Y2RuPdAl4 [Amm2] by r²SCAN -> K0 91 GPa
Sr2MnSbO6 [I4/m] by r2SCAN+U -> K0 150 GPa
La2Ag3Au [Pmm2] by r²SCAN -> K0 65 GPa
post-perovskite NaIrO3 by r²SCAN -> K0 112 GPa
V3OF7 [C2221] by r2SCAN+U -> K0 91 GPa
CO2 [R-3m] by r2SCAN+rVV10 -> K0 11 GPa; vs measured: CO2 (Pa-3): bulk modulus = 8 GPa (from measured speeds of sound)
C16H17ClO2Sn [Cc] by r2SCAN+rVV10 -> K0 11 GPa
BaRh2P4 [I4/mmm] by r²SCAN -> K0 119 GPa
HfZr7 [Immm] by r²SCAN -> K0 96 GPa
MnPtO4 [C2/m] by r2SCAN+rVV10 -> K0 81 GPa
BeMg3S4 [I-42m], on the lattice of BeCd3S4 by PET-OMAD-S (machine-learned potential) -> K0 49 GPa
K2RuO3(OH)2 [P212121] by r²SCAN -> K0 31 GPa
MgTi2Ir2 [P4/mbm] by r²SCAN -> K0 175 GPa
Rb5Te3 [I4/m] by r2SCAN+rVV10 -> K0 16 GPa
V2CrSi6 [C222] by r²SCAN -> K0 186 GPa
YAg2Zn3 [P6/mmm] by r²SCAN -> K0 95 GPa
TaVCSe2 [P3m1] by r2SCAN+rVV10 -> K0 68 GPa
SrNi2GeAs [I4mm] by r²SCAN -> K0 74 GPa
Y4ScAu5 [P4/mmm] by r²SCAN -> K0 98 GPa
Sr2RuPt3Ge4 [P-4m2] by r²SCAN -> K0 116 GPa
Mg3Ru2O7 [Cmc21] by r²SCAN -> K0 182 GPa
SrAu2ZnGa [I-4m2] by r²SCAN -> K0 74 GPa
Sc3MgPd4 [R-3m] by r²SCAN -> K0 115 GPa
ZrVMn [Imma] by r²SCAN -> K0 104 GPa
LaYRhPt [Amm2] by r²SCAN -> K0 95 GPa
Gd3InO6 [Ia-3] by r2SCAN+rVV10 -> K0 147 GPa
Cu2MnSnSe2S2 [C2] by r²SCAN -> K0 66 GPa
LaCoZn6 [P4/mmm] by PET-OMat-S (machine-learned potential) (remark: not the ground state) -> K0 72 GPa
ZnMg3S4 [P-43m] by r²SCAN -> K0 29 GPa
YAB (YAl3(BO3)4) [R32] by r²SCAN -> K0 205 GPa
NbOsSb [F-43m] by r²SCAN -> K0 196 GPa
ScVN2 [P63/mmc] by r²SCAN -> K0 272 GPa